DFT results

Crystal; Symmetry; measured; Method; Remark; Result
NaAsS2; P2_1/c; volume 23.13 Å³/atom (diffraction); BLYP; it relaxed far from the starting structure; atomic volume 26.9 Å^3/atom
Er2CeCs3S6; C2/m; -; r2SCAN+rVV10 shifted to the HSE06 gap; -; "refractive index extrapolated to infinite wavelength 2.02; electronic contribution to the dielectric constant 4.08; n(589 nm) 2.07; birefringence Δn at long wavelengths 0.049; optical birefringence at 589 nm 0.056; Abbe number 27"